Task: estimate the r²SCAN result for Co3LaSi2 (P6/mmm).
Answer: principal EFG component Vzz at the La site 24.0 ×10²¹ V/m², EFG asymmetry (La) 0.00, absolute value of eQV_zz/h at the lanthanum nucleus 120 MHz, highest-frequency La NQR line 25.6 MHz, principal EFG component Vzz at the Co site 2.53 ×10²¹ V/m² and EFG asymmetry (Co) 0.71

Q: What does HSE06+BSE give for ordered NaBr0.5Cl0.5 (Cmmm)?
A: The exciton binding energy (lowest direct state) is 1.294 eV, the E_opt (first bright exciton) is 4.371 eV and the refractive index at 589 nm including excitonic effects is 1.678.

Task: estimate the r²SCAN result for Y3Cu2Ag3 (P-62m).
Answer: single-crystal elastic constant C11 113 GPa, single-crystal elastic constant C12 62.2 GPa, single-crystal elastic constant C13 59.4 GPa, single-crystal elastic constant C33 94.2 GPa and single-crystal elastic constant C44 29.1 GPa

Measurements on CdSe (P63mc) find a volume of 28.05 Å³/atom (diffraction).
Task: estimate the PBEsol result for wurtzite CdSe (P63mc).
Answer: volume 28 Å^3/atom

Q: What does r²SCAN give for a (105) slab of MgCu2SiS4 (I-42m) (S-terminated, with Cu, Si, S and S beneath, from the bulk band edges)?
A: The surface ionization potential (IP) is 5.3 eV.

Task: estimate the HSE06 result for VBa3O5 (P4/ncc).
Answer: highest V on-site moment magnitude within atom-centered spheres 0.72 μB

Task: estimate the r2SCAN+rVV10 result for V2CoS6 (C2/m).
Answer: phonon free energy at 50 K 49 meV per atom, phonon free energy at 100 K 47 meV per atom, phonon free energy at 200 K 36 meV per atom, phonon free energy at 298 K 16 meV per atom, phonon free energy at 600 K -84 meV per atom and phonon free energy at 1000 K -276 meV per atom

Task: estimate the r²SCAN result for La4Ni3Sn (Pmm2).
Answer: E_f -0.4 eV atom⁻¹

Task: estimate the PBEsol result for BeRbK3Sb2 (R3m).
Answer: Voigt–Reuss–Hill shear modulus 6.01 GPa, E_VRH 15.74 GPa, elastic modulus C11 24.37 GPa, elastic modulus C12 8.88 GPa and elastic modulus C13 5.46 GPa

Task: estimate the r²SCAN result for NiCoB2 (Amm2).
Answer: N(E) within ~0.2 eV of EF 0.481 states/eV per atom and average electron speed at the Fermi level 3.537 10⁵ m/s

Task: estimate the r²SCAN result for Fr2LiPd3F12 (R-3m).
Answer: mean Bader atomic volume of francium 41.7 Å3, mean Bader atomic volume of lithium 3.0 Å3, mean Bader atomic volume of palladium 12.2 Å3 and mean Bader atomic volume of fluorine 14.5 Å3

In experiments on PdTe (P63/mmc), the resistivity is 61.7 μΩ cm (NiAs-type hexagonal, single crystal, 300 K, four-probe resistivity).
Task: estimate the PBEsol with spin–orbit coupling result for NiAs-type palladium monotelluride.
Answer: a-axis resistivity at 300 K 31 uOhm cm and c-axis resistivity at 300 K 22 uOhm cm

Task: estimate the r2SCAN with HSE06 band edges result for a P interstitial in chalcopyrite magnesium germanium diphosphide (defect formation energy minimized over growth conditions).
Answer: formation energy E_f of the defect with charge -3 for a Fermi level at the top of the valence band 8.81 eV

Task: estimate the r²SCAN result for Ti2HfO6 (Pbcn).
Answer: E_f -3.5 eV atom⁻¹

Task: estimate the PET-OMAD-S (machine-learned potential) result for Sn2AgIn2 (P-3m1).
Answer: elastic modulus C44 14.64 GPa, Poisson's ratio (Hill) 0.409, speed of sound (longitudinal, polycrystalline) 2.800 km s⁻¹, vt (polycrystal) 1.099 km s⁻¹ and Debye temperature from elastic constants 125.4 K

Q: What does r2SCAN+rVV10 with HSE06 band edges give for the 1T'-MoTe2(001)/Ba2ZnN2(101) interface (remark: this method failed a lab check: a barrier's change between two metals on one substrate)?
A: The electron barrier height is 0.799 eV and the hole barrier height is 0.384 eV.